Simulation summary

| Formula | Symmetry | Theory | Remark | Result | observed |
|---|---|---|---|---|---|
| monoclinic Y$_{3}$CoTe | P2$_{1}$/m | r²SCAN+rVV10 | - | convex hull distance ΔE$_{hull}$ 30 meV per atom; cohesive energy 4.78 eV/atom; DOS at E$_{F}$ 0.53 per eV per atom; bare electronic specific heat coefficient γ 6.20 mJ/(mol K²); ρ$_{calc}$ 5.79 g/cm³; DFT+SOC formation energy -0.676 eV/atom | - |
| orthorhombic MoPt$_{6}$Ni$_{5}$ | Immm | PBEsol+DMFT | - | γ 62.29 mJ/(mol K²) | - |
| SrMn3P2 | C2/m | r2SCAN | - | convex hull distance ΔE$_{hull}$ 127 meV per atom; cohesive energy 3.75 eV/atom; DOS at E$_{F}$ 0.32 per eV per atom; bare electronic specific heat coefficient γ 4.44 mJ/(mol K²); ρ$_{calc}$ 4.73 g/cm³ | - |
| HfTiPd4 | C2/m | r2SCAN | - | convex hull distance ΔE$_{hull}$ 44 meV per atom; cohesive energy 5.30 eV/atom; DOS at E$_{F}$ 0.50 per eV per atom; bare electronic specific heat coefficient γ 7.08 mJ/(mol K²); ρ$_{calc}$ 11.28 g/cm³; DFT+SOC formation energy -0.728 eV/atom | - |
| tetragonal Cu$_{2}$Zn | I4$_{1}$/amd | r2SCAN | - | convex hull distance ΔE$_{hull}$ 3 meV per atom; cohesive energy 3.17 eV/atom; DOS at E$_{F}$ 0.28 per eV per atom; bare electronic specific heat coefficient γ 1.98 mJ/(mol K²); ρ$_{calc}$ 8.81 g/cm³ | - |
| orthorhombic YTi$_{2}$Sn | Cmcm | r2SCAN | - | convex hull distance ΔE$_{hull}$ 1 meV per atom; cohesive energy 4.67 eV/atom; DOS at E$_{F}$ 0.47 per eV per atom; bare electronic specific heat coefficient γ 4.40 mJ/(mol K²); ρ$_{calc}$ 5.61 g/cm³; DFT+SOC formation energy -0.485 eV/atom | - |
| monoclinic La$_{2}$Ru$_{2}$Zn$_{2}$C | C2/m | r2SCAN | - | convex hull distance ΔE$_{hull}$ 29 meV per atom; cohesive energy 4.76 eV/atom; DOS at E$_{F}$ 0.59 per eV per atom; bare electronic specific heat coefficient γ 9.66 mJ/(mol K²); ρ$_{calc}$ 7.69 g/cm³ | - |
| amorphous S$_{0.49}$Ge$_{0.46}$Te$_{0.05}$ | - | r²SCAN+rVV10 | a learned potential made the glass | vibrational entropy (300 K) 4.04 k_B per atom; zero-point vibrational energy 36.2 meV per atom | - |
| cubic Ca$_{3}$Ir$_{4}$Ge$_{4}$ | I$\bar{4}$3m | PBEsol + spin-orbit coupling | - | superconducting pairing gap 0.48 meV; relative width of the superconducting gap distribution 20 %; λ$_{L}$ 130 nm; SC coherence length (ξ) 51 nm; renormalized Sommerfeld coefficient γ$_{0}$(1 + λ$_{ep}$) 32 mJ/(K² mol of formula units); spin-summed density of states at the Fermi energy 0.73 per eV per atom | Sommerfeld coefficient = 25 mJ/(mol K²) (roughly, at low temperatures, from the heat capacity, on a polycrystal) |
| tetragonal Ta$_{4}$NbC$_{4}$ | I4/m | PBEsol+DMFT | - | γ 7.371 mJ/(mol K²) | - |
| MgNi3B | Pm-3m | r2SCAN | - | convex hull distance ΔE$_{hull}$ 74 meV per atom; cohesive energy 4.60 eV/atom; DOS at E$_{F}$ 0.63 per eV per atom; bare electronic specific heat coefficient γ 7.45 mJ/(mol K²); ρ$_{calc}$ 6.26 g/cm³ | - |
| YCu3Ni4O12 | Im-3 | r²SCAN+U | - | convex hull distance ΔE$_{hull}$ 38 meV per atom; DOS at E$_{F}$ 0.17 per eV per atom; bare electronic specific heat coefficient γ 8.0 mJ/(mol K²); ρ$_{calc}$ 6.32 g/cm³ | - |
| amorphous Zr$_{0.62}$La$_{0.38}$O$_{x}$ | - | r²SCAN+rVV10 | a learned potential made the glass | vibrational entropy (300 K) 2.60 k_B per atom; zero-point vibrational energy 61.1 meV per atom | - |
| tetragonal Cr$_{2}$Rh$_{9}$Zn | P4/mmm | r2SCAN | - | convex hull distance ΔE$_{hull}$ 23 meV per atom; cohesive energy 4.94 eV/atom; DOS at E$_{F}$ 1.09 per eV per atom; bare electronic specific heat coefficient γ 30.8 mJ/(mol K²); ρ$_{calc}$ 11.17 g/cm³ | - |
| trigonal In$_{2}$Te$_{3}$ | P$\bar{3}$m1 | r²SCAN+rVV10 | - | convex hull distance ΔE$_{hull}$ 63 meV per atom; cohesive energy 2.92 eV/atom; DOS at E$_{F}$ 0.37 per eV per atom; bare electronic specific heat coefficient γ 4.40 mJ/(mol K²); ρ$_{calc}$ 6.46 g/cm³; DFT+SOC formation energy -0.357 eV/atom | In2Te3 (F-43m): cohesive energy = 2.72 eV per atom (heats of formation), formation enthalpy = -47 kcal/mol, or -0.408 eV/atom (298 K); In2Te3 (β, sphalerite, F-43m): density = 5.73 g/cm³ |
| Sr3V2Se7 | I4/mmm | PBEsol+DMFT | - | γ 86.78 mJ/(mol K²) | - |
| La2YBi3 | P-3m1 | r²SCAN+rVV10 | - | convex hull distance ΔE$_{hull}$ 5 meV per atom; cohesive energy 4.65 eV/atom; DOS at E$_{F}$ 0.10 per eV per atom; bare electronic specific heat coefficient γ 1.38 mJ/(mol K²); ρ$_{calc}$ 7.95 g/cm³; DFT+SOC formation energy -1.233 eV/atom | - |
| TiRuBi2O8 | Amm2 | PBEsol+DMFT | - | γ 12.62 mJ/(mol K²) | - |
| monoclinic Ag$_{4}$Br$_{3}$F$_{2}$ | C2/c | r2SCAN | - | convex hull distance ΔE$_{hull}$ 38 meV per atom; cohesive energy 2.63 eV/atom; DOS at E$_{F}$ 0.36 per eV per atom; bare electronic specific heat coefficient γ 7.56 mJ/(mol K²); ρ$_{calc}$ 5.80 g/cm³ | - |
| monoclinic ordered Ba$_{0.5}$Sr$_{0.5}$Sn$_{2}$ | P2/m | r2SCAN | - | convex hull distance ΔE$_{hull}$ 6 meV per atom; cohesive energy 3.46 eV/atom; DOS at E$_{F}$ 0.06 per eV per atom; bare electronic specific heat coefficient γ 0.42 mJ/(mol K²); ρ$_{calc}$ 5.61 g/cm³; DFT+SOC formation energy -0.646 eV/atom | - |
| tetragonal HfPd$_{2}$Al | P4/mmm | PBEsol+DMFT | - | γ 6.416 mJ/(mol K²) | - |
| trigonal Ir$_{2}$Rh | P$\bar{3}$m1 | PBEsol+DMFT | - | γ 7.179 mJ/(mol K²) | - |
| tetragonal IrCuIn$_{4}$ | P4/mmm | r2SCAN | - | convex hull distance ΔE$_{hull}$ 19 meV per atom; cohesive energy 3.62 eV/atom; DOS at E$_{F}$ 0.46 per eV per atom; bare electronic specific heat coefficient γ 6.48 mJ/(mol K²); ρ$_{calc}$ 9.37 g/cm³; DFT+SOC formation energy -0.177 eV/atom | - |
| Fr2Tl3Sb | C2/c | r2SCAN | - | convex hull distance ΔE$_{hull}$ 14 meV per atom; DOS at E$_{F}$ 0.36 per eV per atom; bare electronic specific heat coefficient γ 5.04 mJ/(mol K²); ρ$_{calc}$ 7.19 g/cm³; DFT+SOC formation energy -0.289 eV/atom | - |